Experimental results

- GaBO3 (R-3c, hexagonal axes, 30 atoms per cell, single crystal, 100 K, single-crystal X-ray diffraction): cell volume (measured) 255.9 Å³, or 8.53 Å³ per atom
- Ba10(VO4)6Cl2 (apatite, P63/m, 42 atoms per cell): cell volume (measured) 747 Å³, or 17.79 Å³ per atom
- AgI (hexagonal, P63mc, 4 atoms per cell): cell volume (measured) 136.9 Å³, or 34.24 Å³ per atom
- Ga3PO7 (R3m, hexagonal axes, 33 atoms per cell, 293 K, diffraction): cell volume (measured) 364.9 Å³, or 11.06 Å³ per atom
- Ba2Y3Si2O8F5 (Pba2, Z = 2, 293 K, diffraction): cell volume (measured) 576.7 Å³, or 14.42 Å³ per atom
- AgInSe2 (I-42d, Z = 4, powder, X-ray diffraction): cell volume (measured) 436.4 Å³, or 27.28 Å³ per atom
- Bi2Se3 (rhombohedral quintuple-layer structure, hexagonal cell, R-3m, hexagonal axes, 15 atoms per cell, powder X-ray diffraction): cell volume (measured) 425.5 Å³, or 28.37 Å³ per atom
- P2H16N4O7 (C2/c, Z = 4, diffraction): cell volume (measured) 1007 Å³, or 8.68 Å³ per atom
- ThMo6S8 (rhombohedral, R-3, Z = 3, hexagonal axes): cell volume (measured) 806.5 Å³, or 17.92 Å³ per atom
- Eu2MnSi2O7 (P-421m, Z = 2, 295 K, powder XRD): cell volume (measured) 342 Å³, or 14.25 Å³ per atom
- C14H18Br2N2Pd (P-1, 37 atoms per cell, 100 K, diffraction): cell volume (measured) 384.3 Å³, or 10.39 Å³ per atom
- Mg12Nd (β, body-centred tetragonal, I4/mmm, Z = 2, precipitate in aged Mg-Nd alloy): cell volume (measured) 630.3 Å³, or 24.24 Å³ per atom
- H9RhN3Cl3 (P21/m, Z = 2, 300 K, diffraction): cell volume (measured) 358.2 Å³, or 11.19 Å³ per atom
- PdIn (B2, Pm-3m, Z = 1): cell volume (measured) 34.33 Å³, or 17.16 Å³ per atom
- MnPt5P (anti-CeCoIn5-type tetragonal, P4/mmm, 7 atoms per cell, XRD): cell volume (measured) 105.2 Å³, or 15.03 Å³ per atom
- C6H11N2 (P-1, 38 atoms per cell, diffraction): cell volume (measured) 314 Å³, or 8.26 Å³ per atom